MgZnSe2 (Cm, no. 8), magnesium vacancy, Wyckoff site 2a, x = 0, y = 0, z = 0
functional: r2SCAN+rVV10 with HSE06 band edges
emission linewidth at 300 K for electron capture by the -1 charge state: 0.37 eV

C12H12CuN2O6S (C2/c, no. 15)
functional: r2SCAN+rVV10
energy above hull (E_hull): 188 meV/atom
cohesive energy (E_coh): 4.96 eV/atom
crystallographic density Dx: 1.91 g/cc

KNO3 phase IV, holes
functional: r2SCAN with spin–orbit coupling
remark: The holes are so heavy that they may hop rather than move in bands, which the calculation assumes
peak thermoelectric power factor per relaxation time at 300 K: 7.4 ×10¹⁰ W/(m K² s)
peak thermoelectric power factor per relaxation time at 600 K: 6.6 ×10¹⁰ W/(m K² s)
peak thermoelectric power factor per relaxation time at 900 K: 5.1 ×10¹⁰ W/(m K² s)

Zr–Y–Ti–O glass (20.9 at.% Zr, 12.4 at.% Y, 2.1 at.% Ti and 64.6 at.% O)
functional: r2SCAN+rVV10
remark: a learned potential made the glass
harmonic cV at 100 K: 0.183 J g⁻¹ K⁻¹
harmonic cV at 150 K: 0.288 J g⁻¹ K⁻¹
harmonic cV at 200 K: 0.367 J g⁻¹ K⁻¹
harmonic cV at 250 K: 0.424 J g⁻¹ K⁻¹
harmonic cV at 300 K: 0.465 J g⁻¹ K⁻¹
harmonic cV at 400 K: 0.515 J g⁻¹ K⁻¹

Y3PdIn3Ge2 (P-62m, no. 189)
functional: r2SCAN meta-GGA
average volume per atom: 22.2 Å3/atom

BaFeO3 (P63/mmc, no. 194)
functional: r2SCAN meta-GGA
average volume per atom: 12.9 Å3/atom
experimental value: BaFeO3 (R3m): volume = 13.08 Å³/atom (293 K, diffraction)

scheelite-type LiBiF4(101) surface, film thickness 9.6 Å
functional: DFT (PBEsol)
surface energy: 0.56 J/m2

Mg15CoO16 (P4/mmm, no. 123)
functional: Boltzmann equation in r2SCAN+U
mean phonon Γ/ω at 300 K (r2SCAN+U BTE): 0.80 %

AuNpN (P4/nmm, no. 129)
functional: r2SCAN meta-GGA
nitrogen 2p occupation number per atom: 3.6
centroid of the occupied N 2p PDOS (EF = 0): -3.58 eV

Li5AlO4 (Pmmn, no. 59)
functional: r2SCAN meta-GGA
energy above hull (E_hull): 6 meV/atom
cohesive energy (E_coh): 4.67 eV/atom
crystallographic density Dx: 2.27 g/cc
experimental value: Li5AlO4 (phase not stated): density = 2.22 g/cm³

CsH2SI (Pmma, no. 51)
functional: DFT (PBEsol)
remark: doubtful
directionally averaged hole effective mass (harmonic mean): 1.203 m₀

Ti2Mo2C3 (C2/m, no. 12)
functional: r2SCAN meta-GGA
B0: 238 GPa

Ca3Y3MnS8 (R-3m, no. 166)
functional: r2SCAN meta-GGA
yttrium 4d occupation number per atom: 1.9
manganese 3d occupation number per atom: 5.3
centroid of the occupied Mn 3d PDOS (EF = 0): -3.89 eV
sulfur 3p occupation number per atom: 5.0
centroid of the occupied S 3p PDOS (EF = 0): -4.32 eV

Ru3Cu2 (R-3m, no. 166)
functional: r2SCAN meta-GGA
crystallographic density Dx: 10.98 g/cc
mean nearest-neighbour (NN) spacing: 2.599 Å
lattice parameter along the a axis: 2.648 Å
lattice parameter c: 32.15 Å
⟨d⟩ from the Ru site to its 12 NNs: 2.635 Å

Cd3HgTe4 (I-42m, no. 121), selenium replacing tellurium, site fraction 1/16
functional: HSE06 hybrid DFT
theoretical largest Eg near the Fermi energy: 1.057 eV
theoretical gap between the highest occupied and lowest unoccupied levels: 1.057 eV
experimental value: Cd0.75Hg0.25Te (alloy, F-43m): optical gap = 1.03 eV (film, electrodeposited, annealed at 300 C, optical absorption)

CeZnSn (P63/mmc, no. 194)
functional: r2SCAN meta-GGA
first-neighbor distance r(Zn–Sn): 2.72 Å
first-neighbor distance r(Ce–Zn): 3.06 Å
first-neighbor distance r(Ce–Sn): 3.30 Å

HgS (Pmn21, no. 31)
functional: r2SCAN+rVV10
mercury 5d occupation number per atom: 9.9
Hg 5d-band center vs. VBM (occupied states): -6.36 eV
sulfur 3p occupation number per atom: 5.0
S 3p-band center vs. VBM (occupied states): -2.38 eV

rutile MgF2 (P42/mnm, no. 136)
functional: DFT (PBEsol)
ΔEf: -3.54 eV/atom
experimental value: formation enthalpy = -1120 kJ/mol (298 K, thermochemical tables)

Ca2Rh3As2 (C2/m, no. 12)
functional: r2SCAN meta-GGA
free-carrier plasma frequency: 3.23 eV
Fermi velocity vF (rms): 3.48 ×10⁵ m/s
resistivity–mean free path product (ρλ): 18.9 ×10⁻¹⁶ Ω m²
min. plasma freq.: 1.98 eV
maximum plasma frequency: 4.04 eV
figure of merit ρλ along the optimal transport axis: 12.6 ×10⁻¹⁶ Ω m²

SmPd3B (Pm-3m, no. 221)
functional: DFT (PBEsol)
near-Fermi-level density of states (DOS, window half-width ≈ 0.2 eV): 3.631 states/eV per atom
electron spin polarization in an energy window around EF: 78.76 %
elastic stiffness c11: 203.9 GPa
elastic stiffness c12: 112.4 GPa
elastic stiffness c44: -10.49 GPa
maximum atom-resolved spin moment: 5.375 μB

Sr2IrO5(100) surface (Pnma, no. 62), outermost layer a half-occupied layer of O, subsurface Sr, O and SrIrO2
functional: r2SCAN meta-GGA
magnetic moment within the atomic spheres of the uppermost Ir atoms: 0.99 μB

Pm-3m FeRh(100) on P63mc AlN(10-10)
functional: r2SCAN+rVV10
remark: this method failed a lab check: work of separation
work of separation W_sep: 2.66 J/m2

HgIn2S4 thiospinel, mobile electrons
functional: HSE06 with spin–orbit coupling
S at carrier concentration 1e+18 cm⁻³ and T = 900 K: -354 μV/K
S at carrier concentration 1e+19 cm⁻³ and T = 900 K: -172 μV/K

HfSe2 (Pnma, no. 62)
functional: HISS
lowest Γ-point phonon frequency excluding acoustic modes (imaginary reported as negative): 22.57 cm^-1

CdSr on top of Al2O3
functional: r2SCAN with HSE06 band edges
remark: a learned potential made the glass; doubtful
p-type Schottky barrier height: 5.107 eV

La4FeSb2S10 (Pbcm)
functional: r2SCAN+D4
site-resolved spin magnetic moment of Fe: 3.18 μB

BaPdCuSn2 (P4/nmm, no. 129)
functional: r2SCAN meta-GGA
absolute value of the nuclear quadrupole coupling constant of palladium: 27.5 MHz
highest-frequency Pd NQR line: 8.24 MHz
EFG tensor eigenvalue Vzz for Cu: 0.22 ×10²¹ V/m²
asymmetry parameter η of the Cu EFG tensor: 0.00
absolute value of the nuclear quadrupole coupling constant of copper: 1.15 MHz
highest-frequency Cu NQR line: 0.577 MHz

Ga2AlP2As (Cm, no. 8), uniaxially strained by +0.8% along [100]
functional: DD-PBE0
theoretical direct gap Eg,dir: 1.975 eV

Ca3HfZr2N6 (C2/m, no. 12)
functional: r2SCAN meta-GGA
rms displacement of Ca along the a axis at 298 K: 0.065 Å
rms displacement u_rms of Ca along [010] at T = 298 K: 0.065 Å
rms displacement of Ca along c at 298 K: 0.064 Å
rms displacement of Hf along the a axis at 298 K: 0.057 Å
rms displacement u_rms of Hf along [010] at T = 298 K: 0.059 Å
rms displacement of Hf along c at 298 K: 0.058 Å

SrPdSi (P63/mmc, no. 194)
functional: r2SCAN meta-GGA
crystallographic density Dx: 5.207 g/cc
mean nearest-neighbour (NN) spacing: 2.722 Å
lattice parameter along the a axis: 4.152 Å
lattice parameter c: 9.492 Å
⟨d⟩ from the Pd site to its 3 NNs: 2.397 Å

2H-MoS2, phosphorus replacing sulfur complexed with a molybdenum vacancy
functional: r2SCAN meta-GGA
remark: P_S–v_Mo(-1) can rearrange into a lower defect; P_S–v_Mo can rearrange into a lower defect
binding energy Eb ((P_S–V_Mo)⁻ formed from P_S⁻ + V_Mo⁰, isolated defects minus complex): 1.33 eV

LuCoC2 (Amm2, no. 38)
functional: r2SCAN meta-GGA
distance between nearest carbon atoms: 1.38 Å
first-neighbor distance r(Co–C): 1.90 Å
first-neighbor distance r(Lu–C): 2.57 Å